Calculated properties

When zinc-blende PoZn is calculated with HSE06+D3, the computed least direct gap is 0.62 eV, the computed band gap with spin-orbit coupling is 0.00 eV, the density is 7.50 g/cm³ and the energy above competing phases is -255 meV/atom. In the lab, it shows a density of 7.2 g/cm³ (sphalerite).
When tetragonal Cl4I2MnRb2 (I4/mmm) is calculated with r²SCAN+U+rVV10, the computed least direct gap is 0.63 eV and the computed band gap with spin-orbit coupling is 0.13 eV.
We ran HSE06 on orthorhombic C5H6AgN3O2 (Fdd2) and found that its computed least direct gap is 3.04 eV and its computed band gap with spin-orbit coupling is 3.03 eV.
We ran HSE06 on triclinic C11H12F6 (P-1) and found that its computed least direct gap is 4.89 eV and its computed band gap with spin-orbit coupling is 4.75 eV.
We ran HSE06 on tetragonal K2MgSiTe4 (I-42m) and found that its computed least direct gap is 1.97 eV, its computed band gap with spin-orbit coupling is 1.81 eV and its computed least direct gap with spin-orbit coupling is 1.93 eV.
We ran HSE06 on trigonal Cr2S6SnTl2 (P-31m) and found that its computed least direct gap is 1.60 eV and its computed band gap with spin-orbit coupling is 1.23 eV.
We ran r²SCAN on cubic Be3Se4Zn (P-43m) and found that its computed least direct gap is 3.17 eV.
When tetragonal BeCdSe2 (P-4m2) is calculated with HSE06, the computed least direct gap is 2.47 eV, the computed band gap with spin-orbit coupling is 2.34 eV and the computed least direct gap with spin-orbit coupling is 2.34 eV.
When Ra4Fe2S4I5 (I4/m) is calculated with r²SCAN+rVV10, the computed least direct gap is 1.41 eV and the computed band gap with spin-orbit coupling is 1.36 eV.
We ran HSE06 on monoclinic Na2S6U2Zr (C2/m) and found that its computed least direct gap is 0.33 eV.
We ran CAM-B3LYP on monoclinic GeS3Sn (P2_1/c) (on the r2SCAN+rVV10 structure) and found that its computed least direct gap is 4.97 eV. Experiment gives GeS3Sn (P21/c) a band gap of 2.23 eV.
When cubic CeO8Sr6 (Fm-3m) is calculated with HSE06, the computed least direct gap is 4.65 eV, the computed band gap with spin-orbit coupling is 4.47 eV and the computed least direct gap with spin-orbit coupling is 4.52 eV.
We ran HSE06 on trigonal Cl6Fr2Np (P-3m1) and found that its computed least direct gap is 3.70 eV.
When BaZnPF (P4/nmm) is calculated with HSE06, the computed least direct gap is 1.22 eV.
When tetragonal Cl5GaRb4 (I4) is calculated with HSE06, the computed least direct gap is 4.82 eV and the computed band gap with spin-orbit coupling is 4.79 eV.
When Sc3SBr7 (P3m1) is calculated with HSE06, the computed least direct gap is 3.65 eV, the computed band gap with spin-orbit coupling is 3.50 eV and the computed least direct gap with spin-orbit coupling is 3.50 eV.
When Ba2NiFe10Sn2O22 (P-3m1) is calculated with HSE06, the computed least direct gap is 2.73 eV and the computed band gap with spin-orbit coupling is 2.72 eV.
We ran r²SCAN+U on trigonal Ni3O5Zr (P3) and found that its computed least direct gap is 3.42 eV.
We ran HSE06 on C16H14MnN3O4 (P-1) and found that its computed least direct gap is 3.39 eV and its computed band gap with spin-orbit coupling is 3.39 eV.
When tetragonal BeMgP4Si2 (I-4) is calculated with HSE06, the computed least direct gap is 1.97 eV and the computed band gap with spin-orbit coupling is 1.96 eV.
When tetragonal AsMg2Rb2Sb (P4mm) is calculated with HSE06, the computed least direct gap is 1.67 eV and the computed band gap with spin-orbit coupling is 1.43 eV.
We ran r²SCAN+rVV10 on monoclinic NpS6Sc2Tl2 (C2/m) and found that its computed least direct gap is 1.33 eV and its computed band gap with spin-orbit coupling is 1.19 eV.
We ran HSE06 on Ag2CuCoF6 (P21/c) and found that its computed least direct gap is 3.16 eV.
We ran r²SCAN+rVV10 on tetragonal ErMo(CN)8·4H2O (P4/nmm) (remark: 4f levels left out) and found that its computed least direct gap is 1.39 eV.
We ran r²SCAN+U on LaCo2CmO6 (Pmc21) and found that its computed least direct gap is 1.31 eV and its computed band gap with spin-orbit coupling is 0.80 eV.
We ran HSE06 on cubic FTbTe (P2_13) (remark: 4f levels left out) and found that its computed least direct gap is 3.42 eV.
When orthorhombic Ba2HgS5 (Pnma) (on the r2SCAN+rVV10 structure) is calculated with DD-RSH-CAM with spin-orbit coupling, the computed least direct gap is 3.32 eV.
We ran r²SCAN+rVV10 on In2SnBr2Cl2 (C2/m) and found that its computed least direct gap is 1.74 eV and its computed band gap with spin-orbit coupling is 1.66 eV.
When YAu2InSe5 (P1) is calculated with r²SCAN+rVV10, the computed least direct gap is 0.48 eV.
When zinc-blende BP (F-43m) is calculated with HSE06, the computed least direct gap is 4.35 eV, the density is 3.00 g/cm³ and the energy above competing phases is -303 meV/atom. When it is measured, the density is 2.94 g/cm³ (zincblende). When BP (F-43m) is measured, the smallest direct gap is 4.25 eV (film, photo- and electroreflectance).
We ran HSE06 on trigonal Cl6MnTi (P-31m) and found that its computed least direct gap is 2.58 eV.
We ran HSE06 on monoclinic Bi2Li3PuS6 (C2/m) and found that its computed least direct gap is 2.58 eV.